## SrNiSn (P4/nmm)
r²SCAN results
Sr 4d contribution to N(EF) in states per eV per Sr atom: 0.69
Ni 3d contribution to N(EF) in states per eV per Ni atom: 0.94
Sn 5s contribution to N(EF) in states per eV per Sn atom: 0.028
Sn 5p contribution to N(EF) in states per eV per Sn atom: 0.67

## tungsten diselenide (WSe₂) (#187), biaxially strained by +3% in the (0001) plane, cell otherwise fixed
rev-vdW-DF2 results
harmonic average of the effective mass of holes over crystal directions: 0.855 m₀
strain energy per atom: 24.41 meV/atom
mean biaxial stress (tension positive): 5.866 GPa
measured: WSe2 (monolayer, P63/mmc): hole mass = 0.45 m_e (monolayer, temperature dependence of Shubnikov-de Haas oscillation amplitude)

## Ru₂SbAs₃ (#6)
HSE06 + SOC results
undoped Seebeck coefficient along the third-best conducting direction at 300 K: 230 μV K⁻¹
undoped Seebeck coefficient along the third-best conducting direction at 600 K: 116 μV K⁻¹
undoped Seebeck coefficient along the third-best conducting direction at 900 K: 55 μV K⁻¹

## ZnCu₂Ba (#59)
r²SCAN results
Cu quadrupolar coupling constant CQ (absolute value): 36.2 MHz
highest-frequency Cu NQR line: 18.1 MHz
main component Vzz of the EFG tensor at Zn: 7.43 ×10²¹ V/m²
ηQ(Zn): 0.22
Zn quadrupolar coupling constant CQ (absolute value): 21.9 MHz
highest-frequency Zn NQR line: 6.51 MHz

## Sn₂PdSrSi (#107)
r²SCAN results
stiffness coefficient c11: 102 GPa
stiffness coefficient c12: 53.1 GPa
stiffness coefficient c13: 57.6 GPa
stiffness coefficient c33: 110 GPa
stiffness coefficient c44: 36.9 GPa
stiffness coefficient c66: 32.6 GPa

## lithium tetrafluoroaurate (LiAuF₄) (#15), positive charge carriers (holes)
HSE06 + SOC results
remark: The holes are so heavy that they may hop rather than move in bands, which the calculation assumes
peak τ-scaled power factor σS²/τ at 300 K: 15 ×10¹⁰ W/(m K² s)
peak τ-scaled power factor σS²/τ at 600 K: 16 ×10¹⁰ W/(m K² s)
peak τ-scaled power factor σS²/τ at 900 K: 15 ×10¹⁰ W/(m K² s)

## Ir₃Zr₅ (#193)
r²SCAN results
Eliashberg coupling constant λ: 0.73
relative contribution of the three lowest phonon branches to λ: 18 %
Tc: 3.8 K
superconducting critical temperature Tc (anisotropic calculation): 4.3 K
Tc (McMillan): 4.1 K
superconducting transition temperature from the Allen–Dynes formula: 4.2 K

## Ga₂InSb₃ (#44)
PET-OMAD-S (machine-learned potential) results
remark: without LO-TO splitting
maximum zone-center phonon frequency (no LO-TO splitting): 209 cm^-1

## 1T-HfS2 (P-3m1), at 1 GPa
GW (G0W0 from r2SCAN) results
calculated smallest valence-to-conduction band gap at the same k-point: 2.999 eV

## diborane (B₂H₆) (#14)
r2SCAN+rVV10 shifted to the HSE06 gap results
real part of the refractive index at 589 nm with the electric field 18° off the a axis: 1.50
b-axis refractive index at 589 nm: 1.52
RI at 589 nm (44° from the c axis): 1.58

## VFeTl₂F₆ (#139)
r2SCAN+U results
E_hull: 11 meV/atom
theoretical density: 7.11 g/cc
formation energy with SOC: -2.422 eV per atom

## Al₂IrNiCo₂Mn₂ (#115)
r2SCAN + SOC results
μ_orb of Ni (spins ∥ c): 0.019 Bohr magnetons
orbital moment of Ni for a-axis magnetisation: 0.021 Bohr magnetons

## Ni2Al2O5 (C2/m)
r2SCAN+U results
maximum on-site magnetic moment: 1.65 Bohr magnetons
saturation magnetisation μ_0M_s: 0.00 T
energy by which FM order is favored over the best competing order: -76 meV per magnetic atom

## Nb₂Mn₃ZnO₉ (#158)
HSE06 results
magnitude of the largest Mn magnetic moment within atomic spheres: 4.22 Bohr magnetons

## Zn₄Mg₃ (#176)
r²SCAN results
G-modulus: 16.2 GPa
Young's modulus E: 44.5 GPa
Poisson's ratio: 0.37
theoretical density: 4.68 g/cc
hydrostatic bulk modulus: 57.8 GPa
elastic anisotropy index Aᵁ: 0.92

## In₂Cu₄Ti₃ (#164)
r²SCAN results
CIELAB lightness L*: 75
CIELAB a*: 0.00
b*: 1
CIELAB chroma C*: 1

## orthorhombic yttrium tungstate, substitutional chlorine impurity at the oxygen site, crystallographic site 8d, x/a = 0.16, y/b = 0.14, z/c = 0.21
HSE06 results
transition level ε(+1/0) measured from the VBM: 4.15 eV
transition level ε(+1/0) measured down from the CBM: 2.01 eV
transition level ε(0/−1) measured from the VBM: 5.37 eV
transition level ε(0/−1) measured down from the CBM: 0.78 eV

## MgTaN2 (I41/amd)
r²SCAN results
Ta quadrupolar coupling constant CQ (absolute value): 731 MHz
highest-frequency Ta NQR line: 157 MHz
main component Vzz of the EFG tensor at N: 1.53 ×10²¹ V/m²
ηQ(N): 0.15
N quadrupolar coupling constant CQ (absolute value): 0.754 MHz
highest-frequency N NQR line: 0.594 MHz

## Sr₃Ge₂Si₂ (#12)
r²SCAN results
ρλ figure of merit along the worst transport axis: 91.1 ×10⁻¹⁶ Ω m²

## β-thorium tetrachloride, native thorium interstitial
r2SCAN+rVV10 with HSE06 band edges results
remark: From another starting structure this defect rearranged the whole cell, so a lower form exists, its energies are upper limits, and its levels may be wrong
unpaired electron count at charge +4: 0.00
unpaired electron count at charge +3: 1
unpaired electron count at charge +2: 0.00
unpaired electron count at charge +1: 1
unpaired electron count at charge -1: 1
unpaired electron count at charge -2: 2

## Sn₂PaLi₃Te₆ (#12)
r2SCAN+rVV10 results
electron density-of-states effective mass: 18 m₀
effective DOS Nc (T = 300 K): 1.8e+21 cm⁻³
energy of the next conduction band above the lowest one: 0.04 eV
effective mass (holes): 0.44 m₀
m*_DOS,h: 0.83 m₀
effective DOS Nv (T = 300 K): 1.9e+19 cm⁻³

## Mg2TiNbO5N (Pbca)
r²SCAN results
E_f: -2.77 eV per atom

## CrTa₅ (#65)
SevenNet-l3i5 (machine-learned potential) results
compression modulus: 197 GPa

## V₈ZnMg₃O₁₆ (#5), 600 K
r2SCAN+U results
phonon frequency at 50% of cumulative κ_lat (grain size 100 nm): 94 cm^-1
phonon frequency at 90% of cumulative κ_lat (grain size 100 nm): 211 cm^-1